We ran r2SCAN on ε-Ti2N (biaxially strained by +3.6% in the (001) plane) and found that its density of states within about 0.2 eV of the Fermi energy is 0.469 states/eV per atom, its E_strained − E_unstrained is 43.33 meV/atom and its average in-plane stress (tensile positive) is 14.53 GPa.

When Ta2NbB2 (P4/mbm) is calculated with PBE, the E_f is -0.67 eV/atom.

We ran r²SCAN+rVV10 on rhombohedral MnCoS2 (R3m, no. 160) and found that its maximum local magnetic moment is 3.78 μ_B and its saturation magnetization is 0.00 T.

We ran PBE on tetragonal Bi2SmO4I (P4/mmm, no. 123) and found that its cell volume per atom is 19.4 Å3/atom. In experiments on it, the volume is 18.60 Å³/atom (diffraction).

When zinc-blende AlP ([001] axis strained by +2%, remaining dimensions unchanged) is calculated with PBE, the hole effective mass (harmonic mean over directions) is 0.341 mₑ, the E_strained − E_unstrained is 3.169 meV/atom and the stress along the uniaxial loading direction (positive for tension) is 2.476 GPa.

When orthorhombic AlY3C3 (Pmma, no. 51) is calculated with r²SCAN+rVV10, the magnetization M is 0.00 Bohr magnetons per atom.

When rhombohedral LuRbSe2 (R-3m, no. 166) is calculated with r²SCAN+rVV10, the E_f is -1.97 eV/atom.

We ran r²SCAN+rVV10 on CdSnSiS4 (I-4) and found that its cell volume per atom is 22.6 Å3/atom.

We ran r2SCAN on monoclinic CrBaSe3 (P2_1, no. 4) (remark: the magnetic order is undecided) and found that its magnetization M is 0.60 Bohr magnetons per atom.

When Ti2MoGa (Cmcm) is calculated with r2SCAN, the magnetization M is 0.00 Bohr magnetons per atom.

When rhombohedral Au3Pb2I13 (R-3, no. 148) is calculated with PBE, the cell volume per atom is 101.1 Å3/atom.

When cubic WK2Cl6 (Fm-3m, no. 225) is calculated with PBE, the cell volume per atom is 28.3 Å3/atom.

We ran PBEsol on cubic Cu4ICl3 (P-43m, no. 215) and found that its hole effective mass (harmonic mean over directions) is 0.595 mₑ, its arithmetic mean of the Voigt and Reuss shear moduli is 12.65 GPa, its Young's modulus E in the Hill approximation is 35.35 GPa, its highest phonon frequency at q = 0 for the cell used in the calculation is 232.7 1/cm, its ΔH_mix relative to CuI (F-43m) and CuCl (F-43m) is 16.97 meV/atom and its Poisson's ratio (Voigt–Reuss–Hill average) is 0.397.

When orthorhombic SnCsI3 (Pnma, no. 62) is calculated with r²SCAN+rVV10, the E_f is -1.05 eV/atom.

When a neutral Se vacancy in Al2SeS (P-6m2) (32-atom cell, from the pure elements) is calculated with MACE-MPA-0+D3(BJ) (machine-learned potential), the formation enthalpy is 2.95 eV.

We ran r2SCAN on cubic TlPd2Sc (Fm-3m, no. 225) and found that its E_f is -0.66 eV/atom.

We ran r²SCAN+rVV10 on FeCrO2(OH)2 (Pm) and found that its cell volume per atom is 8.9 Å3/atom.

We ran PET-OMAD-S+D3(BJ) (machine-learned potential) on an isolated sheet of monoclinic PbSrBr2I2 (C2/m, no. 12) (N = 2 layers) and found that its cleavage energy Ecl is 0.28 J m⁻².

We ran r2SCAN on monoclinic Al4Cu8Ni5Gd2 (C2/m, no. 12) and found that its maximum local magnetic moment is 7.08 μ_B, its saturation magnetization is 0.66 T, its abs(P(EF)) is 20 % and its E(lowest non-FM order) − E(FM) is 2 meV per magnetic atom.

We ran r²SCAN+rVV10 on orthorhombic SnMgLi2Te4 (Pmn2_1, no. 31) and found that its calculated density is 4.28 g/cc and its atomisation energy per atom is 3.08 eV/atom.

When cubic ThSb (Fm-3m, no. 225) is calculated with r2SCAN, the magnetization M is 0.00 Bohr magnetons per atom.

We ran HSE06, with the vacuum from r²SCAN+rVV10 on the (103) surface of BeAl2Te4 (I-42m) and found that its surface ionisation potential at the HSE06 level is 6.02 eV and its electron affinity χ of the lowest-energy surface calculated with HSE06 is 4.16 eV.

We ran MACE-MPA-0+D3(BJ) (machine-learned potential) on a sheet of LiSbSe2 (P4/nmm) (2 layers) and found that its cleavage energy Ecl is 0.65 J m⁻².

We ran r2SCAN on orthorhombic PdBaLi6 (Imm2, no. 44) and found that its theoretical energy gap is 0.00 eV.